First-principles data

r²SCAN run on chalcopyrite copper indium diselenide (I-42d, tetragonal) finished: α_a (300 K) = 8.4 10⁻⁶/K, b-axis CTE at 300 K = 8.4 10⁻⁶/K, linear thermal expansion coefficient along the c axis at 300 K = 9.7 10⁻⁶/K; vs measured: linear thermal expansion coefficient = 9.15 10⁻⁶/K (in the basal plane, 300 K, powder X-ray diffraction), linear thermal expansion coefficient = 8.6 10⁻⁶/K (along c)